First-principles data

Zn6Au2Cu3 (Imm2, orthorhombic) was studied in r2SCAN, where its Fermi-level density of states g(EF) in the presence of SOC equals 0.23 per eV per atom. YVN2 (P63/mmc) was studied in r2SCAN, where its magnetic moment equals 0.00 μB/atom. Within r2SCAN+rVV10, BiBa2As2 (Immm, orthorhombic) is found to have an unscreened Drude ħω_p of 3.91 eV, a lowest principal unscreened plasma frequency of 1.02 eV, a lowest plasmon excitation energy of 10.37 eV, a total solar absorptance of an opaque surface of 54 % and an energy width ΔE of the hyperbolic window of 0.19 eV. Within r2SCAN, CsCl-type AlRu is found to have a near-Fermi-level density of states (DOS, window half-width ≈ 0.4 eV) of 0.743 states/eV per atom, a modulus of rigidity (Hill average) of 118.3 GPa, a modulus of elasticity (Hill average) of 301.4 GPa, a c11 of 352.1 GPa, a c12 of 158.2 GPa and a c44 of 135.1 GPa. Experiment gives AlRu (Pm-3m) a shear modulus of 106 GPa (polycrystal, experimental column of Table 8) and a Young's modulus of 267 GPa. Within r2SCAN, Ga3Pd2Sc3 (P-62m, hexagonal) is found to have an interband contribution to ε2 at 0.5 eV of 76, an interband contribution to ε2 at 0.75 eV of 48, an interband contribution to ε2 at 1 eV of 48, an interband contribution to ε2 at 1.25 eV of 31, an interband contribution to ε2 at 1.5 eV of 26 and an interband contribution to ε2 at 2 eV of 17. 1T-PtTe2 was studied in r2SCAN+rVV10, where its ωp equals 4.08 eV, its vF,rms equals 6.25 ×10⁵ m/s, its resistivity–mean free path product (ρλ) equals 20.1 ×10⁻¹⁶ Ω m², its minimum plasma frequency equals 3.94 eV, its maximum plasma energy ħω_p equals 4.14 eV and its resistivity × MFP along the best axis equals 19.8 ×10⁻¹⁶ Ω m². Measurements on it find a plasma energy of 3.43 eV (in the basal plane, 10 K, Drude-Lorentz fit to infrared conductivity). MnZn2Cl6 (C2/c, monoclinic) was studied in HSE06, where its largest absolute integrated magnetization in any Mn atomic sphere equals 4.45 μB. CuPt6Zr (P4/mmm, tetragonal) was studied in r2SCAN, where its second-order elastic constant C11 equals 324 GPa, its second-order elastic constant C12 equals 194 GPa, its second-order elastic constant C13 equals 200 GPa, its second-order elastic constant C33 equals 320 GPa, its second-order elastic constant C44 equals 109 GPa and its second-order elastic constant C66 equals 91.5 GPa. Within r2SCAN+rVV10, CuAl(001) grown on Ba3V2O8(01-12) (remark: this method failed a lab check: work of separation) is found to have a work of separation of 1.04 J m-2. Cu2LaSrSb2 (P-3m1, trigonal) was studied in r2SCAN+rVV10, where its mean Bader effective charge QB of Sr equals 1.41 e, its mean Bader effective charge QB of La equals 1.49 e, its mean Bader effective charge QB of Cu equals -0.37 e and its mean Bader effective charge QB of Sb equals -1.07 e. Within r2SCAN, Mg2ZnTeO6 (R3) is found to have a hole effective mass in the ab plane of 4.0 m₀ and an effective hole mass along the crystallographic c axis of 2.2 m₀. Holes in the valence band of CaSrTeSe (R3m, rhombohedral) was studied in r2SCAN with spin–orbit coupling, where its peak τ-scaled power factor σS²/τ at 300 K equals 3.6 ×10¹⁰ W/(m K² s), its peak τ-scaled power factor σS²/τ at 600 K equals 12 ×10¹⁰ W/(m K² s) and its peak τ-scaled power factor σS²/τ at 900 K equals 21 ×10¹⁰ W/(m K² s). Within r2SCAN shifted to the HSE06 gap, TiO2-II (Pbcn, orthorhombic) is found to have a direct absorption edge (α = 1 μm⁻¹) of 4.26 eV, a computed onset–gap separation (E_onset − E_gap) of 0.07 eV, a direct absorption edge (α = 10 μm⁻¹) of 4.46 eV, an absorption coefficient at 589 nm from direct transitions of 0.00 per μm and a maximum theoretical PV efficiency for a 0.5-micrometer-thick absorber (direct absorption only) of 0.0 %. Ru4VSc3 (R-3m, rhombohedral) (+1.5% (0001) biaxial strain) was studied in OFR2, where its near-Fermi-level density of states (DOS, window half-width ≈ 0.2 eV) equals 0.604 states/eV per atom. Within r2SCAN, Ga2PdYb (Cmcm, orthorhombic) is found to have a F_vib including zero-point energy at 50 K of 22 meV/atom, a F_vib including zero-point energy at 100 K of 16 meV/atom, a F_vib including zero-point energy at 200 K of -10 meV/atom, a F_vib including zero-point energy at 298 K of -47 meV/atom, a F_vib including zero-point energy at 600 K of -205 meV/atom and a F_vib including zero-point energy at 1000 K of -475 meV/atom. Within r2SCAN, neutral antisite Co on the Ru sublattice (Co_Ru) (site 2 of 3) in CoRu5Sc6 (Immm, orthorhombic) (supercell size: 24 atoms, reference: pure elements) is found to have a formation energy E_f of 0.62 eV. Cs3InS3 (C2/m) was studied in r2SCAN+rVV10, where its avg. on-site spring constant k of Cs equals 29 N/m, its avg. on-site spring constant k of In equals 169 N/m and its avg. on-site spring constant k of S equals 84 N/m. Within r2SCAN, hexagonal perovskite VBaS3 is found to have an interband contribution to ε2 at 0.5 eV of 22, an interband contribution to ε2 at 0.75 eV of 13, an interband contribution to ε2 at 1 eV of 7.9, an interband contribution to ε2 at 1.25 eV of 3.4, an interband contribution to ε2 at 1.5 eV of 2.6 and an interband contribution to ε2 at 2 eV of 2.6. Sr2PtO3 (Immm) was studied in r2SCAN shifted to the HSE06 gap, where its refractive index extrapolated to infinite wavelength equals 2.15, its ion-clamped dielectric constant equals 4.63, its optical constant n at 589 nm equals 2.24, its long-wavelength birefringence equals 0.037, its Δn at 589 nm equals 0.020 and its direct absorption edge (α = 1 μm⁻¹) equals 3.22 eV. AlGaLi2Se4 (I-4, tetragonal) was studied in HSE06, where its computed band gap equals 3.59 eV. Within HSE06 with spin–orbit coupling, holes in the valence band of Sc5RbTe8 (C2/m, monoclinic) is found to have a Seebeck coefficient at 300 K and a carrier concentration of 1e+18 cm⁻³ of 360 uV/K, a Seebeck coefficient at 300 K and a carrier concentration of 1e+19 cm⁻³ of 184 uV/K, a Seebeck coefficient at 300 K and a carrier concentration of 1e+20 cm⁻³ of 83 uV/K and a Seebeck coefficient at 300 K and a carrier concentration of 1e+21 cm⁻³ of 16 uV/K. PuHgPbBr6 (P312, trigonal) was studied in r2SCAN+rVV10 shifted to the HSE06 gap, where its refractive index extrapolated to infinite wavelength equals 2.39, its ion-clamped dielectric constant equals 5.73, its optical constant n at 589 nm equals 1.85, its long-wavelength birefringence equals 0.141, its Δn at 589 nm equals 0.236 and its direct absorption edge (α = 1 μm⁻¹) equals 1.00 eV. The 119Sn Mössbauer parameters of V2SnBaO8 (P-3, trigonal) was studied in r2SCAN, where its isomeric shift of Sn referred to CaSnO3 or SnO2 equals -0.06 mm/s, its ΔEQ(Sn) equals 0.37 mm/s, its tin electric field gradient (Vzz) equals -4.43 ×10²¹ V/m² and its EFG asymmetry parameter η at the Sn site equals 0.00. Electrons in the conduction band of MgPbF6 (R-3, rhombohedral) was studied in r2SCAN with spin–orbit coupling, where its Seebeck coefficient at 600 K and a carrier concentration of 1e+18 cm⁻³ equals -563 uV/K, its Seebeck coefficient at 600 K and a carrier concentration of 1e+19 cm⁻³ equals -366 uV/K, its Seebeck coefficient at 600 K and a carrier concentration of 1e+20 cm⁻³ equals -180 uV/K and its Seebeck coefficient at 600 K and a carrier concentration of 1e+21 cm⁻³ equals -54 uV/K. Within r2SCAN+rVV10 with HSE06 band edges, Ta(100) on top of MgCO3(10-14) (remark: this method failed a lab check: a barrier's change between two metals on one substrate) is found to have a φBn of 1.42 eV and a φBp of 5.73 eV. AgPd2Sb (P4/mmm, tetragonal) was studied in MACE-MPA-0 (machine-learned potential), where its lowest q = 0 optical phonon frequency ν_opt (minus sign if imaginary) equals 20.71 cm^-1. Within r2SCAN+rVV10 with HSE06 band edges, interstitial H (H_i) in Bi4Cu3La3 (I-43d, cubic) (in the growth environment that most promotes this defect) (remark: further charges may be stable) is found to have a charge-state +1 formation energy (EF at the VB maximum) of 1.02 eV, a charge-state 0 formation energy (EF at the VB maximum) of 1.52 eV and a charge-state -1 formation energy (EF at the VB maximum) of 2.00 eV. Within HSE06, NiScAs (P63mc, hexagonal) is found to have a computed band gap of 0.00 eV. Within r2SCAN, ErKP2S7 (P21/c, monoclinic) (remark: 4f levels left out) is found to have an E above hull of 0.0 meV/atom and a theoretical density of 3.09 g/cm3. GeSi (P-6m2) was studied in HSE06, where its computed band gap equals 0.67 eV. In experiments on Si0.5Ge0.5 (alloy, amorphous), the optical gap is 1.45 eV (film, hydrogenated a-Si,Ge:H, about 50 at.% Ge, glow discharge, Tauc plot). Within r2SCAN, SnNi6Ta (P4/mmm, tetragonal) (using the TaPt6Sn cell parameters) is found to have a lowest q = 0 optical phonon frequency ν_opt (minus sign if imaginary) of -53.83 cm^-1. A self-trapped electron in Cd4TeSe3 (Pmm2) was studied in r2SCAN+rVV10 (remark: no self-trapped carrier was found), where its EST equals 0.00 eV.